Computed values

At the HSE06 + spin-orbit coupling level, n-type conduction in Ca1 Cu1 Sb1 (P6_3/mmc) shows a S (300 K, doping 1e+18 cm⁻³) of -72 μV/K, a S (300 K, doping 1e+19 cm⁻³) of -371 μV/K, a S (300 K, doping 1e+20 cm⁻³) of -224 μV/K and a S (300 K, doping 1e+21 cm⁻³) of -81 μV/K.
According to DFT (r2SCAN), Y2FeGaC (P4/mmm) has an atomic volume of 18.6 Å³/atom.
At the DFT (r2SCAN) level, Ba3 O14 Pb1 V4 (P-1) shows an energy separation ΔE to the next valence band of 0.13 eV.
According to DFT (r2SCAN), a (110)-oriented Ag2 Mg1 S4 Sn1 surface (I-4) (a half layer of AgMg termination above S, from the bulk band edges) has a surface IP of 6.50 eV.
According to r2SCAN+U, Cu2 La2 O5 (P4_2/m) has a number of electrons in occupied 2p states per O atom of 4.9 and a mean energy of the filled oxygen 2p states measured from the valence band edge of -2.49 eV.
At the hybrid DFT (HSE06) level, Ni6 P4 Sc1 (P-6m2) shows an electronic density of states near the Fermi level (within about 0.4 eV) of 0.301 states/eV per atom.
According to r2SCAN+U, NiTiO3 (R3c) has a number of electrons in occupied 3d states per Ni atom of 8.2, a mean energy of the filled nickel 3d states measured from the valence band edge of -2.53 eV, a number of electrons in occupied 3d states per Ti atom of 1.9, a mean energy of the filled titanium 3d states measured from the valence band edge of -3.55 eV, a number of electrons in occupied 2p states per O atom of 5.0 and a mean energy of the filled oxygen 2p states measured from the valence band edge of -2.95 eV.
At the r2SCAN+rVV10 level, Au1 Br3 Cs6 H2 (C2/m) shows a Cs–H nearest-neighbor distance of 3.22 Å, a Cs–Au nearest-neighbor distance of 3.48 Å and a Cs–Br nearest-neighbor distance of 3.49 Å.
According to r2SCAN+rVV10, Fm-3m BaSe(100) on Fm-3m MgO(100) has an interfacial work of separation of 0.428 J/m^2, a shortest nearest-neighbour distance across the interface of 2.90 Å and an interfacial dipole of 0.0674 eV.
According to r2SCAN+U, Cu1 F6 Li1 Ni1 (P4_2nm) has an electron effective mass of 3.20 m_0.
According to HSE06 + spin-orbit coupling, ordered CdTe0.5Se0.5 (P3m1) has an undoped conductivity σ along lattice vector a divided by scattering time τ at 600 K of 0.0014 ×10¹⁸ per Ω m s, an undoped conductivity σ along lattice vector a divided by scattering time τ at 900 K of 0.032 ×10¹⁸ per Ω m s, an intrinsic σ/τ along c at 600 K of 0.0011 ×10¹⁸ per Ω m s and an intrinsic σ/τ along c at 900 K of 0.027 ×10¹⁸ per Ω m s.
According to DFT (r2SCAN), Hf4Rh12P (Im-3m) has an ω_p of 3.89 eV, a root mean square (RMS) electron velocity on the Fermi surface of 3.37 ×10⁵ m/s and a resistivity–mean free path product (ρλ) of 12.8 ×10⁻¹⁶ Ω m².
At the BEEF-vdW level, AlBN2 (Pmn21) (-1.5% biaxial strain in the (001) plane, other dimensions held) shows an E_strained − E_unstrained of 8.105 meV per atom and an avg. in-plane stress (+ = tension) of -10.62 GPa.
At the r2SCAN+rVV10 with HSE06 band edges level, Sb on Ba's site in BaSb2Se4 (P21/c) (site 4e at 0.34 0.7 0.9, in the growth that favours it most) (remark: further charges may be stable) shows a formation energy at the VBM for charge state +1 of -0.23 eV.
According to hybrid DFT (HSE06), Cd2 Fe3 Si1 (R-3m) (+2.4% biaxial (0001) strain at constant perpendicular cell length) has a lowest zone-center optical phonon frequency (negative if imaginary) of 95.44 cm⁻¹.
At the DFT (r2SCAN) level, perovskite KZnF3 (Pm-3m) (temperature: 300 K) shows a third-order anharmonic force in classically sampled thermal configurations as a percent of the harmonic force of 23, a 4ph percentage of the scattering rate of heat-carrying modes of 25 and a Wigner coherence term as a percentage of total κ_L of 13.
According to DFT (r2SCAN), Li6 O6 Rb1 Ta1 (R-3m) has a hole eff. mass (ab plane) of 1.6 m_0 and a c-axis hole mass m_h,c of 4.4 m_0.
At the r2SCAN+rVV10 level, melt-quenched amorphous Ge35As30Se35 (remark: a learned potential made the glass; this method failed its lab check; its conductivities tend to be low) shows a thermal conductivity at 300 K from Allen-Feldman theory of 0.186 W/m-K and an α(300 K) of 0.127 mm²/s.
According to RPBE, Ni2B (I4/mcm) has a lattice constant a of 5.010 Å and a unit-cell parameter c of 4.300 Å. As measured, it has a = 4.977, c = 4.235 Å (powder XRD).
According to DFT (r2SCAN), Au2 Cu1 Ni1 Sn2 (Immm) (at a pressure of 8 GPa) has a lowest zone-center optical phonon frequency (negative if imaginary) of 56.54 cm⁻¹.
According to DFT (r2SCAN), Al2 S6 Zn3 (R3) has an energy above the hull (EAH) of 25 meV per atom, a cohesive energy of 3.76 eV per atom and a calculated density of 3.22 g/cm^3.
According to MS2, As4 Sn3 (P-43m) (at a pressure of 1 GPa) has a calculated E_gap of 0.69 eV.
At the r2SCAN+U level, Co1 O6 Pb1 Ru1 (P312) shows a saturation magnetization of 0.34 T and a DOS spin polarization at E_F of 49 %.
According to r2SCAN with HSE06 band edges, chlorine on the oxygen site in Ba1 Mg1 O2 (P4/nmm) (Wyckoff 2c, x = 0.25, y = 0.25, z = 0.66, in the chemical potential limit that most favors the defect) (remark: further charges may be stable) has a formation energy at the VBM for charge state 0 of 2.51 eV.
According to DFT (r2SCAN), Bi2 I1 O4 Sm1 (P4/mmm) has a samarium phonon band centre of 133 cm⁻¹, a bismuth phonon band centre of 109 cm⁻¹, an oxygen phonon band centre of 376 cm⁻¹ and an iodine phonon band centre of 71 cm⁻¹.
According to r2SCAN + spin-orbit coupling, Cs2AcBiS4 (P2/m) has a SOC-induced valence-band spin splitting of 0.00 meV, a coefficient α of the SOC-induced valence-band spin splitting of 0.00 eV Å, a spin splitting of the conduction band of 0.00 meV and a spin-splitting coefficient α_CB of 0.00 eV Å.
At the DFT (r2SCAN) level, Ag1 Au14 Mg1 (P4/mmm) shows a dip position in the reflection spectrum of 480 nm and a reflectance at the dip of 40 %.
According to DFT (r2SCAN), Cr1 Cu1 Se4 Ti1 (Imma) has a formation energy per atom of -0.93 eV per atom.
At the r2SCAN+rVV10 with HSE06 band edges level, cubic CdS(110) on tetragonal ZnCN2(110) shows a valence band step from ZnCN2 to CdS of 0.16 eV and a conduction band step from ZnCN2 to CdS of -2.65 eV.
According to r2SCAN+U, Fe2 O9 Sr3 Ti1 (P4/mmm) has a worst-axis ρ_0λ of 140 ×10⁻¹⁶ Ω m² and a transport spin polarization P_t of 100 %.
At the HSEsol+SOC level, Mo2 W1 (Fmmm) shows an electronic density of states near the Fermi level (within about 0.4 eV) of 0.408 states/eV per atom.
According to DFT (r2SCAN), Ba1 Sr2 (Pnma) has a root mean square (RMS) electron velocity on the Fermi surface of 2.34 ×10⁵ m/s and a largest principal value of ω_p of 1.40 eV.